No has a first ionization potential of 6.63 eV. Tables give the first ionization potential of Lr as 4.96 eV.